DFT results

[r²SCAN+U] rubidium neptunium fluoride Rb₅NpF₉ (Cmc2₁): 2p orbital population per F atom (occupied states) = 5.7, VBM-referenced center of mass of the occupied F 2p partial DOS = -2.93 eV
[r²SCAN with HSE06 band edges] K3(CO3)F (R-3c), Ho on K's site, in the growth that favours it most: defect formation energy at the valence band maximum (q = +2) = -3.83 eV, defect formation energy at the valence band maximum (q = 0) = 4.43 eV
[PET-OMAD-S (machine-learned potential)] intermetallic Pd₂AuZn₃ (P4/mmm), (001) biaxial strain, ε = +1%: lowest zone-center optical phonon frequency (negative if imaginary) = 62.67 cm-1
[r²SCAN] tantalum phosphide (P6̄m2): Ta-site Vzz = -4.90 ×10²¹ V/m², ηQ(Ta) = 0.00, absolute value of the nuclear quadrupole coupling constant of tantalum = 376 MHz, highest-frequency Ta NQR line = 80.6 MHz, P-site Vzz = -0.23 ×10²¹ V/m², ηQ(P) = 0.00; vs experimental value: TaP (I41md): field gradient asymmetry 0.423 (for Ta, at 4.2 K, by nuclear quadrupole resonance, on a powder)
[r²SCAN] strontium tin arsenide Sr₁₄Sn₃As₁₂ (R3): aa component of the lattice thermal conductivity tensor at 300 K (BTE with r2SCAN force constants) = 0.89 W/mK, b-axis κl at T = 300 K obtained by solving the BTE with the r²SCAN functional = 0.89 W/mK, lattice contribution to the c-axis thermal conductivity at 300 K from Boltzmann transport theory at the r2SCAN level = 0.85 W/mK, phonon mean free path at 50% cumulative lattice thermal conductivity at 300 K (BTE, r2SCAN) = 22.8 nm, isotopically pure average lattice thermal conductivity at 300 K (r2SCAN, BTE) = 0.88 W/mK, τ_4ph⁻¹/τ_tot⁻¹ for heat-carrying modes (r2SCAN-BTE, T = 300 K) = 6.6 %
[SCAN+rVV10] Sc₂Se₂Te (Immm), (001) biaxial strain, ε = -0.5%: calculated direct band gap = 1.513 eV
[r²SCAN+rVV10 shifted to the HSE06 gap] rubidium potassium tin sulfide RbKSnS₃ (P1̄): refractive index n at 12° from [100] (λ = 589 nm) = 2.00, refractive index (589 nm, 33° from c) = 2.11, 589 nm refractive index along an indicatrix axis inclined at 33° to b = 2.12
[r²SCAN50] aluminum monotelluride (R3m): calculated direct band gap = 4.609 eV
[r²SCAN+rVV10] gold scandium telluride AuScTe₂ (P2₁/c): density of states effective mass of holes = 0.84 m₀, valence band effective density of states Nv at 300 K = 1.9e+19 per cm³, ΔE(VB1–VB2) = 0.06 eV
[LDA] intermetallic TaNb₂ (I4/mmm) (remark: doubtful: it includes the strain energy of another functional's geometry): enthalpy of formation = 0.01 eV atom⁻¹
[r²SCAN+rVV10] melt-quenched amorphous Ge₁₃Sb₁₄Te₇₃ (at.%) (remark: a learned potential made the glass): specific heat capacity in the harmonic approximation at 500 K = 0.207 J/g·K, specific heat capacity in the harmonic approximation at 600 K = 0.207 J/g·K
[r²SCAN] NiCu4Zn15 (P4/mmm): Bader partial charge averaged over Ni sites = -0.29 e, Bader partial charge averaged over Cu sites = -0.19 e, Bader partial charge averaged over Zn sites = 0.07 e
[HSE] lithium tin nitride Li₂SnN₂ (I4̄2d): calculated direct band gap = 2.27 eV, calculated band gap including spin-orbit coupling = 2.27 eV
[r²SCAN+rVV10] K3Ge(OH)S3·H2O (P-1): volume = 18.7 Å³ per atom
[r²SCAN] Al4SiO8 (C2/m), at 600 K: κ_lat = 12 W/mK, isotopically pure κph = 12 W/mK, polycrystalline lattice thermal conductivity (100 nm grain size) = 9.5 W/mK, phonon thermal diffusivity = 3.2 mm²/s, constant-volume heat capacity = 3.79 MJ/(m³ K), mode-heat-capacity-weighted average anharmonic linewidth as a percentage of frequency = 2.4
[r²SCAN+rVV10] PdSe2 (P21/c), at 600 K: κ_lat = 4.9 W/mK, isotopically pure κph = 5.0 W/mK, polycrystalline lattice thermal conductivity (100 nm grain size) = 3.5 W/mK, phonon thermal diffusivity = 2.6 mm²/s, constant-volume heat capacity = 1.86 MJ/(m³ K), mode-heat-capacity-weighted average anharmonic linewidth as a percentage of frequency = 2.0
[r²SCAN+rVV10 with HSE06 band edges] lanthanum bismuth sulfide La₄Bi₂S₉ (Pnma), H in an interstitial position (Hᵢ), under the most favorable growth conditions for the defect: defect formation energy at mid-gap = 1.07 eV
[r²SCAN+D3(BJ)-ATM] Cu2CdSiS2Te2 (C2), +1% uniaxial strain along [001]: volume = 23.0 Å³ per atom
[r²SCAN] vanadium molybdenum niobium oxide VMo₂NbO₈ (P2/m): volume = 10.9 Å³ per atom
[r²SCAN+rVV10] P-6m2 WC(10-10) on Im-3m W(100): separation work = 5.96 J m⁻², shortest nearest-neighbour distance across the interface = 2.03 Å, ΔΦ (film relative to the substrate) = 1.07 eV
[r²SCANh] indium aluminum nitride In₂AlN₃ (Cmc2₁): electronic contribution to the dielectric constant = 5.69, frequency of the softest optical mode at the Brillouin-zone center = 108 cm-1, frequency of the highest optical mode at the Γ point (LO–TO splitting included) = 767 cm-1
[r²SCAN] manganese carbodiimide (R3̄m), at a temperature of 600 K: ω at 50% κph accumulation (100 nm grains) = 109 cm-1, ω at 90% κph accumulation (100 nm grains) = 241 cm-1
[r²SCAN+rVV10] barium tin antimonide BaSnSb₂ (I4/mcm): ρλ along the worst axis = 113 ×10⁻¹⁶ Ω m²
[r²SCAN+U] CdCrO3 (P-1): volume = 11.4 Å³ per atom